Simulation summary

According to r2SCAN meta-GGA, Zr4Fe3Rh (Pmmm) has a volume of 16.8 Å³/atom.

According to r²SCAN+SOC, Cs2ZnGeCl6 (Fm-3m) (remark: doubtful: the cell's symmetry or starting geometry may have kept it from a lower structure) has a volume of 27.3 Å³/atom.

According to r²SCAN+rVV10, the (20-1) surface of Ge2Se3S (Cm) (ending in Se over Se and 2 Ge, from the bulk band edges) has a VBM depth below vacuum of 6.01 eV.

At the r²SCAN+rVV10 level, amorphous As36Ga28Se36 (remark: a learned potential made the glass) shows a volumetric mass density of 4.87 g cm⁻³.

According to HSE06 hybrid DFT, MgScZr2N4 (Imma) has a theoretical VBM–CBM gap of 0.00 eV.

In experiments on VRu (Pm-3m), the volume is 13.37 Å³/atom (diffraction). According to SevenNet-l3i5 (machine-learned potential), B2 VRu has a volume of 13.7 Å³/atom.

At the HSE06 hybrid DFT level, CsKNa2Te2 (P4mm) shows a volume of 38.3 Å³/atom.

According to r2SCAN meta-GGA, Ti2AuSi2 (P4/mbm) has a formation energy per atom of -0.61 eV atom⁻¹.

At the r2SCAN meta-GGA level, Fe2Co4Ga2C (I4/mmm) shows a magnetic moment of 0.00 μ_B/atom.

According to r2SCAN meta-GGA, SrCa2Ga (P4/mmm) has a volume of 35.9 Å³/atom.

At the r²SCAN+U+rVV10 level, NH4MnCl3 (P21/c) shows a magnetic moment of 0.00 μ_B/atom.

At the r2SCAN meta-GGA level, Sb10Se3 (R-3m) (remark: only rough, in a semimetal) shows a principal plasma energy ratio ħω_p,mid/ħω_p,max of 1.

According to r2SCAN meta-GGA, Y2PtAg (P21/m) has a density of states at the Fermi energy of 0.59 per eV per atom.

At the DFT (PBEsol) level, a nanosheet of FeCoPI (+1% biaxial strain in its plane) shows a D(E) averaged from about 0.2 eV below to about 0.2 eV above EF of 0.637 states/eV per atom.

According to DFT (PBEsol), a (010) slab of Nb3WMo2 (about 8 Å thick ({100} on the underlying tetragonal axes), with Re for the outermost Mo) has a vacuum work function of 4.00 eV.

At the r2SCAN meta-GGA level, SnTaF7 (P21/m) shows an effective mass of holes at 18° to the c-axis of 5.0 m0, a mh* along b of 5.0 m0 and a hole effective mass at 18 degrees from the direction perpendicular to the bc plane of 5.3 m0.

According to r2SCAN meta-GGA, AlCm3TiS7 (P63) has a theoretical VBM–CBM gap of 0.26 eV.

According to r2SCAN meta-GGA, Hf3ZrNi2 (Cmcm) has a formation energy per atom of -0.32 eV atom⁻¹.

As measured, unstrained HZnOF (Pna21) has an optical gap of 3.25 eV (298 K, indirect transition assumed, UV-Vis Tauc plot). According to HSE06 hybrid DFT, HZnOF (Pnma) (+1.5% shear strain between [100] and [010]) has a theoretical VBM–CBM gap of 4.76 eV.

According to r²SCAN+rVV10, B20 PdGa(111) on top of hexagonal MoSe2(0001) (remark: this method failed a lab check: work of separation) has a W_sep of 0.948 J m-2.

According to r²SCAN+rVV10, CuIrTe4 (C2/m) has an average QTAIM charge of Cu of 0.16 e, an average QTAIM charge of Ir of -0.39 e and an average QTAIM charge of Te of 0.06 e.

At the HSE06 hybrid DFT level, the Cd 3d5/2 core level of defect chalcopyrite CdIn2Te4 (I-4) shows a core-level binding energy referenced to the VBM of 402.17 eV.

According to r2SCAN meta-GGA, Hf2N2Se (P-3m1) (at 600 K) has a median phonon mean free path for heat conduction of 15 nm, a median velocity of the phonons responsible for heat conduction of 2.3 km s⁻¹ and a median lifetime of heat-carrying phonons of 6.8 ps.

According to PET-OMat-S (machine-learned potential), Be2Zn3S3Se2 (R3m) has a volume of 19.1 Å³/atom.

At the PBEsol with spin–orbit coupling level, BaIr2In9 (P6/mmm) shows a temperature coefficient of resistance (TCR) at 300 K of 0.34 % per K, a ρ(77 K) of 9.1 μΩ-cm, a lowest 8 nm nanowire resistivity among the three axes at 300 K of 66 μΩ-cm, a current-weighted carrier mean free path ℓ (300 K) of 12 nm, a transport relaxation time τtr (Drude model, 300 K) of 19 fs and a carrier thermal conductivity at 300 K according to the Wiedemann–Franz law of 18 W/m·K.

At the r²SCAN+U+rVV10 level, CoIrCl6 (P1) shows an exfoliation energy of 15.0 meV/Å^2, an E_exfoliation of 59 meV atom⁻¹ and a vacuum level shift ΔE_vac across the layer of 0.01 eV.

According to AMSET without the carriers' screening of phonons (r²SCAN's bands fitted to HSE06's, with spin-orbit coupling), Be3As2 (Ia-3) (temperature: 900, bands: hse06, carriers: holes, doping: 19) has a μh (AMSET, 900 K) of 45 cm²/(V s), a second-best-axis μp at 900 K computed with AMSET of 45 cm²/(V s), a Fröhlich scattering fraction for holes in the impurity-free crystal at 900 K of 95 %, a 1/τ_POP (holes, pure crystal, 900 K) of 102.3 per ps, a hole drift mobility μ computed using AMSET at a carrier density of 10¹⁹ cm⁻³ and 900 K of 40 cm²/(V s) and an AMSET electrical conductivity at 900 K for a hole concentration of 10¹⁹ cm⁻³ of 64 S/cm.

According to r²SCAN+U shifted to the HSE06 gap, Mg14TiVO16 (Pmmm) has an index of refraction along a at a wavelength of 589 nm of 1.83, a refractive index at 589 nm for light polarized along b of 1.80 and a refractive index at 589 nm for light polarized along c of 1.84.

According to r²SCAN+U, Tl2Mn2O7 (Fd-3m) (at 300 K) has a frequency at 50% cumulative lattice thermal conductivity for 100 nm grains of 88 cm^-1 and a frequency at 90% cumulative lattice thermal conductivity for 100 nm grains of 435 cm^-1.

At the r²SCAN with HSE06 band edges level, a missing Zn atom in Zn3Se2S (Cc) (site 4a at 0.02 0.42 0.01, in the growth that favours it most) shows a formation energy (EF = Eg/2) of 1.09 eV.

At the r2SCAN meta-GGA level, Ba2RhGa3 (P63/mmc) shows a R(450 nm) of 44 %, a R(550 nm) of 42 %, a R(633 nm) of 48 % and a R(650 nm) of 48 %.

According to r2SCAN meta-GGA, TlCuTc2O8 (C2/m) has a G of 13.0 GPa, a Young's modulus of elasticity of 32.7 GPa, a Poisson coefficient of 0.26, a crystal density of 5.02 g cm⁻³, a bulk modulus of 18.4 GPa and a universal anisotropic index of 1.4.